Calculated properties

According to r²SCAN+rVV10, cubic Rb₂TcBr₆ (Fm3̄m) has a net magnetic moment μ of 0.00 μB/atom.
At the mBJ level, tetragonal ZrSnSi₂O₈ (I4̄) (remark: doubtful) shows an orientationally averaged effective hole mass (harmonic average) of 2.037 m_0.
According to r2SCAN, monoclinic La₈Au₂In (C2/m) has a ρλ figure of merit along the worst transport axis of 48.1 ×10⁻¹⁶ Ω m².
According to HSE06, orthorhombic BaDy₂O₄ (Pnma) (remark: 4f levels left out) has a computed Eg^dir of 4.75 eV.
According to r2SCAN, triclinic BaSr₂Ge₃O₉ (P1̄) has an electron density-of-states effective mass of 0.44 m_0, an effective conduction band density of states (300 K) of 7.2e+18 per cm³, a CB1–CB2 separation of 1.30 eV, an effective hole mass of 3.8 m_0, a DOS effective mass m*_DOS (holes) of 6.4 m_0 and an effective DOS Nv (T = 300 K) of 4e+20 per cm³.
According to r²SCAN+U+rVV10, jokokuite (MnSO₄·5H₂O) has a net magnetic moment μ of 0.24 μB/atom.
At the r²SCAN+rVV10 level, Ba4InO (Cmcm) shows an indium electric field gradient (Vzz) of 6.81 ×10²¹ V/m², an electric field gradient asymmetry η at the indium nucleus of 0.17, an abs(CQ) for In of 127 MHz, a frequency of the uppermost In NQR line of 21.1 MHz, an oxygen electric field gradient (Vzz) of 0.82 ×10²¹ V/m² and an electric field gradient asymmetry η at the oxygen nucleus of 0.35.
According to r²SCAN+rVV10, the (111) face of tetragonal In₂SnS (I4̄2d) has a surface formation energy of 0.59 J/m².
At the r²SCAN+U level, trigonal Cu₂FeF₉ (P3̄m1) shows an electron density-of-states effective mass of 4.7 m_0, an effective conduction band density of states (300 K) of 2.6e+20 per cm³, an energy of the next same-spin conduction band above the lowest conduction band of 0.19 eV, an effective hole mass of 1.3 m_0, a DOS effective mass m*_DOS (holes) of 9.1 m_0 and an effective DOS Nv (T = 300 K) of 6.9e+20 per cm³.
At the r2SCAN level, AgVF6 (R-3m) shows an in-plane (ab) electron effective mass of 13 m_0 and an electron effective mass along the c axis of 16 m_0.
At the r2SCAN level, monoclinic Na₂UZrN₄ (P2/m) shows a hole effective mass at 5° from the a axis of 0.74 m_0, a hole effective mass along b of 0.91 m_0 and a hole effective mass at 5° from the c* axis of 3.5 m_0.
According to r2SCAN, tetragonal BaNiPdSb₂ (I4̄m2) has a DOS at EF of 0.47 per eV per atom.
According to r2SCAN, tetragonal magnesium arsenate (I4̄) has a mh (∥ ab) of 5.4 m_0.
At the r2SCAN level, tetragonal Ba₅Au₂O₈ (I4/mmm) (at 600 K) shows a median MFP of heat-carrying phonons of 2.9 nm, a median group speed of heat-conducting phonon modes of 2.0 km s⁻¹ and a median phonon lifetime (heat-carrying modes) of 1.7 ps.
According to r2SCAN, orthorhombic Mg₂Ir₂B (Immm) has a 450 nm reflectance of 31 %, a 550 nm reflectance of 34 %, a 633 nm reflectance of 38 % and a 650 nm reflectance of 39 %.
At the r2SCAN level, M'-terbium tantalate (at 300 K) shows a phononic part of the thermal conductivity of 7.3 W m⁻¹ K⁻¹, an isotopically pure lattice thermal conductivity of 7.3 W m⁻¹ K⁻¹, a phonon thermal conductivity κph in grains of size 100 nm of 4.9 W m⁻¹ K⁻¹, a lattice thermal diffusivity (D_lat) of 2.9 mm²/s, a heat capacity at constant volume (Cv) of 2.55 MJ/(m³ K) and a Cv-weighted anharmonic phonon linewidth as % of frequency of 1.8.
According to r²SCAN and r²SCAN+rVV10, rhombohedral Zn₃InAlSe₆ (R3) (remark: signs depend on the cell's orientation) has a clamped-ion electro-optic coefficient r33 of -2.50 pm/V, a clamped-ion electro-optic coefficient r13 of 1.04 pm/V, a clamped-ion electro-optic coefficient r51 of 1.02 pm/V, a clamped-ion electro-optic coefficient r22 of 0.56 pm/V, a clamped-ion electro-optic coefficient r41 of 0.00 pm/V and a clamped-ion electro-optic coefficient r11 of -0.12 pm/V.
According to r2SCAN, hexagonal RbZnF3 (P63/mmc) (at 300 K) has a third-order anharmonic force in classically sampled thermal configurations as a percent of the harmonic force of 26, a percentage of the inverse lifetime of heat-carrying phonons due to four-phonon collisions of 11 and a 100 × κC/(κP + κC) of 26.
According to r²SCAN+rVV10, PaCl5 (C2/c) has a volume per atom of 29.9 Å3/atom. Experimentally, it has a volume of 30.38 Å³/atom (diffraction).
At the r²SCAN+rVV10 level, melt-quenched amorphous Sb–Te–Se (40 at.% Sb, 8 at.% Te and 52 at.% Se) (remark: a learned potential made the glass; its conductivities tend to be high) shows a Cahill-Pohl minimum thermal conductivity at 300 K of 0.25 W m⁻¹ K⁻¹, a Cahill-Pohl minimum thermal conductivity at high temperature of 0.25 W m⁻¹ K⁻¹, a longitudinal speed of sound of 2.20 km s⁻¹ and a vT of 1.16 km s⁻¹.
At the r2SCAN level, Mg3AuGa3Ge2 (P-62m) shows a stiffness coefficient c11 of 122 GPa, a stiffness coefficient c12 of 51.2 GPa, a stiffness coefficient c13 of 43.0 GPa, a stiffness coefficient c33 of 142 GPa and a stiffness coefficient c44 of 19.7 GPa.
According to r2SCAN, La3Ir4Zn4 (Immm) has a La 5d partial density of states at the Fermi level per eV per La atom of 0.37, a La 4f partial density of states at the Fermi level per eV per La atom of 0.067, an Ir 5d partial density of states at the Fermi level per eV per Ir atom of 0.37 and a Zn 3d partial density of states at the Fermi level per eV per Zn atom of 0.010.
According to ωB97X, Rh_{W} in tetragonal tungsten trioxide (P4/ncc) (25% Rh) (remark: doubtful: the moment doesn't fit the electron count, so bands are partly filled on this k-mesh) has a computed widest band gap in the vicinity of the Fermi level of 0.395 eV, a computed gap between the highest occupied and lowest unoccupied levels of 0.000 eV, a total spin magnetic moment of the cell of 2.111 μB and a maximum local spin moment of 0.860 μB. Experiment gives undoped WO3 (P21/c) a band gap of 2.8 eV (approximate).
At the PBEsol level, tetragonal YScIn₂N₄ (P4mm) (+1% biaxial strain in the (001) plane) (remark: doubtful: two programs disagree under PBEsol) shows a lowest optical-branch frequency at the BZ center (negative for an imaginary mode) of 29.02 1/cm.